Calculated properties

Formula; Symmetry; System; Functional; Remark; Result; experiment
RbAgH2Cl4; #23; -; r2SCAN+rVV10; -; formation energy per atom -1.05 eV/atom; -
NbFeRuGa; F-43m; -; DFT-r2SCAN; -; "phonon band centre 200 cm⁻¹; first-moment Debye temperature 384 K; width of the widest forbidden frequency range between phonon bands 0 cm⁻¹; E_ZPE 37.2 meV atom⁻¹; isochoric specific heat capacity (298 K) 0.288 J/g·K"; -
ordered Hg0.2Cd0.6Zn0.2Te; #160; -; PET-OMat-S (machine-learned potential); -; "wavenumber of the lowest-lying optical phonon at the Brillouin zone centre (negative if imaginary) 19.47 cm⁻¹; lattice thermal conductivity at 300 K, averaged over x, y and z 1.675 W m⁻¹ K⁻¹; κL (⊥ c, 300 K) 1.863 W m⁻¹ K⁻¹; direction-averaged lattice contribution to the thermal conductivity at 300 K with every element isotopically pure 1.689 W m⁻¹ K⁻¹"; -
a-La–Si–O (18.2 at.% La, 18.2 at.% Si and 63.6 at.% O); -; Cu_Si; DFT-HSE06; "this method failed its lab check; a learned potential made the glass"; "standard deviation of the (-1/-2) trap level above EV among sites 0.34 eV; standard deviation of the (-2/-3) trap level above EV among sites 0.26 eV"; -
ZrCu6Ga6; Immm; -; G0W0 from r2SCAN; -; "τe at 2 eV (G₀W₀) 12.2 fs; inelastic mean free path (IMFP) of 2 eV electrons from G₀W₀ 5.6 nm; inelastic mean free path (IMFP) of 5 eV electrons from G₀W₀ 1.5 nm; hot-hole lifetime at 2 eV (G0W0) 12.5 fs; inelastic scattering length of holes at 2 eV in the G0W0 approximation 4.9 nm"; -
LiAg2YBr6; #148; -; r2SCAN+rVV10; -; "electron DOS mass mde 0.42 mₑ; NC (300 K) 6.8e+18 cm⁻³; E_CB2 − E_CB1 0.54 eV; hole eff. mass 4.4 mₑ; hole density-of-states effective mass 14 mₑ; valence-band effective DOS at 300 K 1.3e+21 cm⁻³"; -
trigonal magnesium hydroxide (0001) on top of fcc rhodium(111); -; -; r2SCAN+rVV10; "an idealized interface; this method failed its lab check"; "reciprocal of the relaxed-ion interface capacitance per unit area -0.3 m²/F; relaxed-ion interfacial contribution to the equivalent oxide thickness -0.1 angstrom"; -
ScInGeBr6; #149; -; DFT-HSE06; -; "calculated minimum vertical gap between the valence and conduction bands 3.16 eV; calculated E_gap with SO coupling 2.97 eV"; -
Sr3Fe2TiO9; #123; -; r2SCAN+U; -; "μ0M 0.54 T; spin polarization P at the Fermi energy 92 %"; -
ordered PbHgSe0.5Te0.75S0.75; #6; -; DFT-r2SCAN; -; volume per atom 28.8 Å³/atom; -
Sr3RuN3; #63; -; DFT-r2SCAN; -; "Ru–N nearest-neighbor distance 1.86 angstrom; Sr–N nearest-neighbor distance 2.51 angstrom"; -
Sr3FeRhO7 (103); #107; terminated by FeO over O; DFT-r2SCAN; -; electron work function 4.75 eV; -
cubic double perovskite Ba2ZnWO6; -; -; revTPSS; -; volume per atom 13.4 Å³/atom; volume = 13.37 Å³/atom (diffraction)
a-Sc–O (40 at.% Sc and 60 at.% O); -; Yb_Sc, arithmetic mean over sites; DFT-HSE06; "this method missed its lab check; a learned potential made the glass"; "vertical level position in the gap measured from EV, charge change -1 to 0 3.57 eV; vertical charge transition level below the CBM, charge -1 to 0 1.92 eV"; -
BeZn3Se4; P-43m; +3% uniaxial strain along [001]; DFT (LDA); -; direction-averaged hole mass mh (harmonic mean) 0.285 mₑ; -
Y6C2NO3; #12; P = 4 GPa; DFT-HSE06; -; density of states within about 0.4 eV of the Fermi energy 0.117 states/eV per atom; -